Q: What does r2SCAN+U give for Li3CrO4 (lithium chromate(V)) (Pmn2_1, no. 31)?
A: The maximum local magnetic moment is 0.79 μB, the magnetisation μ_0M is 0.14 T and the min(E_non-FM) − E_FM is 1 meV per magnetic atom.

Q: What does r2SCAN+rVV10 give for CPt3Te (P-1, no. 2) (remark: the magnetic order is undecided)?
A: The maximum local magnetic moment is 0.22 μB, the magnetisation μ_0M is 0.03 T, the abs((N_↑ − N_↓)/(N_↑ + N_↓)) at E_F is 5 % and the min(E_non-FM) − E_FM is 1 meV per magnetic atom.

Task: estimate the r2SCAN+rVV10 result for the Mn-Ni-Bi compound MnNi2Bi (P6_3/mmc, no. 194).
Answer: maximum local magnetic moment 3.89 μB, magnetisation μ_0M 0.90 T, abs((N_↑ − N_↓)/(N_↑ + N_↓)) at E_F 1 % and min(E_non-FM) − E_FM 23 meV per magnetic atom

In the lab, BiNiO3 (P-1) shows an ordered moment of 1.76 μB (for Ni, 5 K, neutron powder diffraction).
Task: estimate the r2SCAN+U result for triclinic perovskite bismuth nickelate.
Answer: maximum local magnetic moment 1.66 μB, magnetisation μ_0M 0.00 T and min(E_non-FM) − E_FM -57 meV per magnetic atom

Task: estimate the DFT (r2SCAN) result for the Ba-La-Ir compound BaLa5Ir3 (C2/m, no. 12).
Answer: maximum local magnetic moment 0.05 μB, magnetisation μ_0M 0.00 T, abs((N_↑ − N_↓)/(N_↑ + N_↓)) at E_F 0.00 % and min(E_non-FM) − E_FM -9 meV per magnetic atom

Q: What does r2SCAN+U give for FeTi7F24 (P-1)?
A: The maximum local magnetic moment is 3.48 μB, the magnetisation μ_0M is 0.26 T and the min(E_non-FM) − E_FM is 2 meV per magnetic atom.

Task: estimate the hybrid DFT (HSE06) result for scandium tungsten oxide (Sc3WO6) (P-1, no. 2).
Answer: maximum local magnetic moment 0.65 μB and magnetisation μ_0M 0.00 T

Task: estimate the DFT (r2SCAN) result for the Er-V-Al compound ErV4Al8 (I4/mmm, no. 139) (remark: 4f moments left out).
Answer: maximum local magnetic moment 1.85 μB, magnetisation μ_0M 0.00 T, abs((N_↑ − N_↓)/(N_↑ + N_↓)) at E_F 0.00 % and min(E_non-FM) − E_FM -219 meV per magnetic atom

Q: What does DFT (r2SCAN) give for nickel thorium oxide (NiTh2O4) (P-3m1, no. 164) (remark: the magnetic order is undecided)?
A: The maximum local magnetic moment is 0.88 μB, the magnetisation μ_0M is 0.09 T, the abs((N_↑ − N_↓)/(N_↑ + N_↓)) at E_F is 65 % and the min(E_non-FM) − E_FM is 0.0 meV per magnetic atom.

Q: What does DFT (r2SCAN) give for FeO4RbSi (P312, no. 149)?
A: The maximum local magnetic moment is 3.60 μB, the magnetisation μ_0M is 0.00 T and the min(E_non-FM) − E_FM is -183.9 meV per magnetic atom.

Task: estimate the r2SCAN+U result for MnCrF5 (C2/c) (remark: the magnetic order is undecided).
Answer: maximum local magnetic moment 4.18 μB, magnetisation μ_0M 1.03 T and min(E_non-FM) − E_FM 0.0 meV per magnetic atom

Q: What does r2SCAN+rVV10 give for strontium copper fluoride (SrCu2F6) (C2/c, no. 15)?
A: The maximum local magnetic moment is 0.76 μB, the magnetisation μ_0M is 0.00 T and the min(E_non-FM) − E_FM is -13 meV per magnetic atom.

Q: What does DFT (r2SCAN) give for ZrCo (Cmcm)?
A: The maximum local magnetic moment is 0.98 μB, the magnetisation μ_0M is 0.00 T, the abs((N_↑ − N_↓)/(N_↑ + N_↓)) at E_F is 0.00 % and the min(E_non-FM) − E_FM is -48 meV per magnetic atom.

Task: estimate the r2SCAN+rVV10 result for CrRuTe3 (C2/m) (remark: the magnetic order is undecided).
Answer: maximum local magnetic moment 3.21 μB, magnetisation μ_0M 0.32 T, abs((N_↑ − N_↓)/(N_↑ + N_↓)) at E_F 72 % and min(E_non-FM) − E_FM 2 meV per magnetic atom

In the lab, Mn2CoGa (F-43m) shows a saturation moment per atom of 0.5125 μB (polycrystal, 5 K, SQUID VSM magnetisation).
Task: estimate the DFT (r2SCAN) result for the Mn-Co-Ga compound Mn2CoGa (P4/mmm, no. 123).
Answer: maximum local magnetic moment 3.41 μB, magnetisation μ_0M 1.87 T, abs((N_↑ − N_↓)/(N_↑ + N_↓)) at E_F 5 % and min(E_non-FM) − E_FM 60 meV per magnetic atom

Task: estimate the r2SCAN+rVV10 result for lead tin tantalum telluride (Pb8Sn7TaTe16) (Cm, no. 8).
Answer: maximum local magnetic moment 1.64 μB, magnetisation μ_0M 0.03 T, abs((N_↑ − N_↓)/(N_↑ + N_↓)) at E_F 68 % and min(E_non-FM) − E_FM 6 meV per magnetic atom